r2SCAN+U predicts that Cl3 Fe1 (Imm2, orthorhombic) has a calculated least direct gap of 2.48 eV. HSE06 predicts that Fe1 P1 Te1 (P2₁/c, monoclinic) has a calculated least direct gap of 1.86 eV. r2SCAN predicts that Mn1 N2 W1 (P6₃/mmc, hexagonal) has a calculated least direct gap of 1.33 eV. r2SCANh predicts that K2InH2(BH4) (P21/c) has a calculated least direct gap of 1.86 eV, a density of 2.07 g/cm³ and an energy above competing phases of 29 meV/atom. HSE06 predicts that anti-Ruddlesden-Popper Ca₄P₂O has a calculated least direct gap of 2.30 eV. HSE06 predicts that Ba2 In1 O6 Sb1 (Fm3̄m, cubic) has a calculated least direct gap of 2.71 eV, a density of 7.12 g/cm³ and an energy above competing phases of -56 meV/atom. Measurements on Ba2 In1 O6 Sb1 (tetragonal) find a density of 7.33 g/cm³. HSE06 gives AgScP2Se6 (P-31c) a calculated least direct gap of 2.49 eV. HSEsol predicts that As2 Se7 Si2 (Imm2, orthorhombic) has a calculated least direct gap of 2.39 eV and a density of 3.50 g/cm³. r2SCAN+U gives F4 Li1 Mn1 (I4₁md, tetragonal) a calculated least direct gap of 2.17 eV. HSE06 predicts that I2 Sn1 (Pmma, orthorhombic) has a calculated least direct gap of 2.02 eV. In experiments on I2 Sn1 (layered 2H-PbI2 type (1T) monolayer, P-3m1), the band gap is 2.9 eV (monolayer, film, scanning tunnelling spectroscopy). r2SCAN+U predicts that Ba2 Mn1 O6 Ti1 (Fm3̄m, cubic) has a calculated least direct gap of 1.74 eV. HSE06 predicts that F3 Rb1 (Pnnm, orthorhombic) has a calculated least direct gap of 4.41 eV. HSE06 predicts that Hf(AsO4)Cl (C2/m) has a calculated least direct gap of 5.15 eV. HSE06 gives Al1 Be4 Li1 N4 (C2/c, monoclinic) a calculated least direct gap of 5.80 eV. r2SCAN+rVV10 gives Bi4 Ca2 I2 O7 (Cm, monoclinic) a calculated least direct gap of 1.85 eV. r2SCAN+rVV10 predicts that CsK2As (Fm-3m) has a calculated least direct gap of 1.62 eV.